At the DFT-r2SCAN level, L10 MnPd in P4/mmm shows a volume of 14.7 Å³ per atom. Measurements on it find a volume of 14.84 Å³/atom (diffraction).

According to DFT-HSE06, Ba2Lu2O5 in Ima2 has an electronic permittivity of 3.55, a refractive index of 1.88, a birefringence of 0.007, a reflectance below the gap of 0.094 and an electronic polarisability of 17.6 Å³ per formula unit.

According to DFT-r2SCAN, Ga2NiZn8 in C2/m has an interband ε2 (3 eV) of 16 and an interband ε2 (5 eV) of 3.3.

According to DFT-HSE06, AgReBr6 in R-3 has a calculated band gap of 0.00 eV.

According to DFT-r2SCAN, CrN4Ti2Zr in P4/mmm has a density of states within about 0.4 eV of the Fermi level of 0.412 states/eV per atom, a spin polarisation near the Fermi level of 3.26 % and a largest spin moment on one atom of 2.705 μB.

According to r2SCAN+rVV10 with HSE06 band edges, an orthorhombic Y4C5(100)/cubic AgCl(110) Schottky contact (remark: this method failed a lab check: a barrier's change between two metals on one substrate) has an electron barrier of 0.54 eV and a hole barrier of 1.82 eV.

At the DFT-PBEsol level, F5Fr2NbO in I4mm (-1.5% uniaxial strain along [100]) shows a lowest optical phonon at the zone centre (negative if imaginary) of 15.72 cm⁻¹, a mean electronic relative permittivity of 2.358 and a long-wavelength refractive index (mean over directions) of 1.536.

According to DFT-r2SCAN, Ba2CaB6O12 in R-3c (at 300 K) has a cubic forces at classical thermal displacements percent of harmonic of 13.

According to r2SCAN+rVV10, C16H8O10Sc2 in I4122 has a calculated band gap of 3.32 eV.

According to r2SCAN+rVV10 with HSE06 band edges, a tellurium vacancy in Al2CaTe4 in P4/nbm has a transition level above valence band (+2/0) of 0.74 eV and a transition level below conduction band (+2/0) of 1.23 eV.

At the DFT-r2SCAN level, AsLaMoO (101) in P4/nmm (outermost layer La, subsurface MoO) shows a tensile surface stress averaged over directions of -1.3 N/m.

According to r2SCAN+rVV10, FTl (100) in Pbcm (outermost layer Tl, subsurface F, from the bulk band edges) has a surface ionization energy of 5.83 eV.

At the r2SCAN with HSE06 band edges level, Ge on Sn's site in Sn3GeO8 in Immm (site 4f at 0.25 0.5 0, in the growth that favours it most) shows a formation energy with Fermi level in mid gap of 0.16 eV.

According to PBEsol+DMFT, Co2Ir3Ti3 in P-62m has a largest lasting moment of a d shell in the paramagnet of 0.154 μB, a largest instantaneous moment of a d shell of 1.579 μB and a mass enhancement of the quasiparticles of 1.176.

According to DFT-HSE06, Na4Ni5O10 in P-1 has a calculated least direct gap of 2.04 eV.

At the r2SCAN+rVV10 level, Y4CuTeSe2 in P2/m shows a shear modulus of 35.4 GPa, a Young's modulus of 91.3 GPa, a Poisson ratio of 0.29, a density of 5.85 g/cm³, a hydrostatic bulk modulus of 72.0 GPa and a universal anisotropy index of 1.8.

At the r2SCAN with HSE06 band edges level, a manganese substitutional on magnesium in ordered Mg0.5Hg0.25Zn0.25S in I-42m shows a transition level below conduction band (+2/+1) of 2.71 eV and a transition level below conduction band (+1/0) of 2.26 eV.

At the DFT-r2SCAN level, NbNi4Zn3 in R-3m shows a states at the Fermi level of 0.61 per eV per atom.

At the DFT-r2SCAN level, Al20PrV2 in Fd-3m shows an absorption of a small sphere in water (400 to 700 nm) of 11 μm²/μm³ and an absorption of a small sphere in water (700 to 1350 nm) of 2.4 μm²/μm³.

At the DFT-r2SCAN level, B6Rh8Sr3 in Fmmm shows a resistivity times mean free path along worst axis of 24.1 ×10⁻¹⁶ Ω m².

According to r2SCAN+rVV10, CCrLa in P4/nmm has a mean Bader charge (La) of 0.99 e, a mean Bader charge (Cr) of 0.82 e and a mean Bader charge (C) of -1.81 e.

According to r2SCAN+rVV10, Bi4Sc2Sr3 in C2/m has a states at the Fermi level of 0.45 per eV per atom.

According to r2SCAN+rVV10, NbRhTe5 in Cmcm has a field gradient Vzz (Rh) of -4.00 ×10²¹ V/m², a field gradient's asymmetry (Rh) of 0.90, a field gradient Vzz (Nb) of -3.09 ×10²¹ V/m², a field gradient's asymmetry (Nb) of 0.15, a quadrupole coupling size (Nb) of 23.9 MHz and a highest NQR line (Nb) of 3.97 MHz.

According to DFT-r2SCAN, GaLa3Zn in Cmcm has a site moments (Zn) of -0.04 μB.

According to DFT-r2SCAN, Ba4Si3Zn in Pmm2 has a sunlight absorbed by an opaque piece of 58 %, a daylight through a 10 nm film of 37 %, a width of hyperbolic range of 0.00 eV and a mean interband ε2 from 800 to 2500 nm of 17.

At the DFT-r2SCAN level, B2Lu2Na2O10Te in P2_1/c shows a highest polar longitudinal frequency of 1469 cm-1.

According to DFT-r2SCAN, Ag5Ba2In4 in Fmmm has a plasma frequency of 3.44 eV, a rms Fermi velocity of 5.38 ×10⁵ m/s, a resistivity times mean free path of 24.1 ×10⁻¹⁶ Ω m², a lowest plasma frequency of 3.28 eV, a highest plasma frequency of 3.62 eV and a resistivity times mean free path along best axis of 23.0 ×10⁻¹⁶ Ω m².

At the DFT-r2SCAN level, the complex formed by an indium vacancy and a phosphorus vacancy in zinc blende InP in F-43m shows a transition level above valence band (+1/0) of 0.09 eV and a transition level above valence band (0/-2) of 0.63 eV.

According to r2SCAN+U+rVV10, CdCl6KMn in C2/c has an electron effective mass of 13.00 electron masses.

According to r2SCAN+rVV10, AsCl6Rb3 in P2_1/c has a band centre from the valence band top (filled shells, Cl 3p) of -1.74 eV.

At the DFT-r2SCAN level, CuTiV in P4/nmm (remark: metallic, and in good metals electrons carry most of the heat) shows a bulk over shear modulus of 2.04, a longitudinal sound speed of 5.72 km/s, a transverse sound speed of 3.11 km/s, a mean sound speed of 3.47 km/s, a Debye temperature of 429 K and a minimum lattice thermal conductivity of 1.1 W/(m K).

At the HSE12 level, Bi2Li3Tb in P-3m1 shows a calculated band gap of 0.00 eV.